{"compound": "Lu3Si5 on CdTe(001)", "method": "r2SCAN", "interfacial energy [J m⁻²]": -0.31}
{"compound": "tetragonal CsRbNbCl4Br2", "space_group": "I-4m2, tetragonal", "system": "-1.5% [001] uniaxial strain", "method": "PBEsol+DMFT", "maximum PM-phase persistent d-shell moment [μB]": 0.922, "maximum short-time (τ = 0) d-shell moment [μB]": 1.613}
{"compound": "orthorhombic Gd2Co3Si5", "space_group": "Ibam, orthorhombic", "method": "r2SCAN", "⟨V_Bader⟩(Gd) [Å3]": 15.7, "⟨V_Bader⟩(Co) [Å3]": 14.0, "⟨V_Bader⟩(Si) [Å3]": 15.0}
{"compound": "KAlH4P4O14", "space_group": "P-1", "system": "holes", "method": "r²SCAN with spin–orbit coupling", "maximum PF/τ at room temperature [×10¹⁰ W/(m K² s)]": 15, "maximum PF/τ at 600 K [×10¹⁰ W/(m K² s)]": 14, "maximum PF/τ at 900 K [×10¹⁰ W/(m K² s)]": 14}
{"compound": "amorphous Si70La13Zr10P7 oxide", "method": "r²SCAN+rVV10", "remark": "a learned potential made the glass", "Cahill-Watson-Pohl minimum thermal conductivity at room temperature [W m⁻¹ K⁻¹]": 0.88, "κ_min (Cahill-Pohl, high-T limit) [W m⁻¹ K⁻¹]": 0.97, "longitudinal sound velocity v_l [km s⁻¹]": 4.80, "transverse sound velocity [km s⁻¹]": 2.78}
{"compound": "triclinic C12H8O3S", "space_group": "P-1, triclinic", "method": "r²SCAN+rVV10", "C–H nearest-neighbor distance [Å]": 1.08, "C–O nearest-neighbor distance [Å]": 1.36, "minimum C–C interatomic distance [Å]": 1.38, "O–S nearest-neighbor distance [Å]": 1.45}
{"compound": "tetragonal AlB4N5", "space_group": "I-4, tetragonal", "system": "at 8 gigapascals", "method": "DD-RSH-CAM", "theoretical smallest valence-to-conduction band gap at the same k-point [eV]": 6.972}
{"compound": "hexagonal RbSc(SeO3)2", "space_group": "P63mc, hexagonal", "method": "MS2", "theoretical lowest direct bandgap [eV]": 4.71, "observed": "optical gap 4.9 eV (298 K, UV-vis diffuse reflectance)"}
{"compound": "rhombohedral BaCo2(PO4)2", "space_group": "R-3, rhombohedral", "method": "r²SCAN+U", "elastic modulus c15 [GPa]": 0.2}
{"compound": "orthorhombic La3Au2Zn", "space_group": "Cmmm, orthorhombic", "method": "r2SCAN", "Im ε_inter at ħω = 3 eV": 5.9, "Im ε_inter at ħω = 5 eV": 8.8}
{"compound": "monoclinic Na2In2SiS6", "space_group": "Cc, monoclinic", "method": "BLYP", "E_form [eV per atom]": -0.91}
{"compound": "trigonal CsKPdF6", "space_group": "P3m1, trigonal", "method": "r2SCAN", "conduction-band density-of-states effective mass [m0]": 17, "N_c at room temperature [cm⁻³]": 1.8e+21, "energy separation between the two lowest conduction bands [eV]": 0.06, "hole mass [m0]": 15, "hole DOS effective mass [m0]": 25, "300 K effective density of valence-band states N_V [cm⁻³]": 3.2e+21}
{"compound": "β-(Al0.75Ga0.25)2O3/β-Ga2O3 heterostructure (substrate: β-AlGaO3(010))", "method": "a dielectric-dependent hybrid with spin–orbit coupling", "band offset CBM(β-Ga2O3) − CBM(β-(Al0.75Ga0.25)2O3) [eV]": -1.55, "theoretical band gap of β-(Al0.75Ga0.25)2O3 [eV]": 6.93, "theoretical band gap of β-Ga2O3 [eV]": 5.23}
{"compound": "hexagonal niobium disulfide (NbS2)", "space_group": "P63/mmc, hexagonal", "method": "HSE06+D3(BJ)", "V/N [Å³/atom]": 17.6}
{"compound": "orthorhombic In5Al", "space_group": "Fmmm, orthorhombic", "method": "r2SCAN", "near-Fermi-level density of states (DOS, window half-width ≈ 0.4 eV) [states/eV per atom]": 0.416}
{"compound": "Ca3Al22N24", "space_group": "P-3m1", "system": "neutral N vacancy", "method": "r2SCAN", "change in net magnetic moment per vacancy [μB]": 0.15}
{"compound": "Ba6N3H2I", "space_group": "P-3m1", "method": "r²SCAN+rVV10", "m_h* (ab plane) [m0]": 1.7, "effective mass of holes in the c direction [m0]": 2.1}
{"compound": "tetragonal Fe3Ir4Si", "space_group": "I4/mmm, tetragonal", "method": "PET-OMat-S (machine-learned potential)", "remark": "not the ground state", "V/N [Å³/atom]": 13.3}
{"compound": "Fe3Pd4Cu2", "space_group": "C2/m", "method": "r2SCAN", "V/N [Å³/atom]": 13.4}
{"compound": "monoclinic Ce(AsO4)Br", "space_group": "C2/m, monoclinic", "method": "r2SCAN", "conduction-band density-of-states effective mass [m0]": 32, "N_c at room temperature [cm⁻³]": 4.6e+21, "energy separation between the two lowest conduction bands [eV]": 0.00, "hole mass [m0]": 1.3, "hole DOS effective mass [m0]": 9.0, "300 K effective density of valence-band states N_V [cm⁻³]": 6.8e+20}
{"compound": "monoclinic Zn3PBr2F", "space_group": "Pm, monoclinic", "method": "r²SCAN+rVV10", "energy above the convex hull [meV/atom]": 57, "atomization energy per atom [eV per atom]": 2.82, "mass density [g cm⁻³]": 3.84}
{"compound": "monoclinic Ba2SiSe5", "space_group": "Cm, monoclinic", "method": "HSE06", "clamped-ion dielectric permittivity ε(∞)": 5.41, "index of refraction": 2.33, "birefringence": 0.098, "sub-gap reflectivity R": 0.159, "clamped-ion polarisability [Å³ per formula unit]": 34.4}
{"compound": "orthorhombic NiSi(011) with an orthorhombic YSi(001) overlayer, fit 4", "method": "r²SCAN+rVV10", "work of separation (WoS) [J m⁻²]": 2.38, "d_min (film–substrate) [Å]": 2.32, "ΔΦ (YSi relative to NiSi) [eV]": -1.56}
{"compound": "cubic Y6In2C", "space_group": "Fm-3m, cubic", "method": "r2SCAN", "remark": "the magnetic order is undecided", "largest atomic magnetic moment [μB]": 0.06, "magnetisation μ_0M [T]": 0.05, "abs((N_↑ − N_↓)/(N_↑ + N_↓)) at E_F [%]": 7, "energetic preference for ferromagnetism over the lowest-lying alternative ordering [meV per magnetic atom]": 3}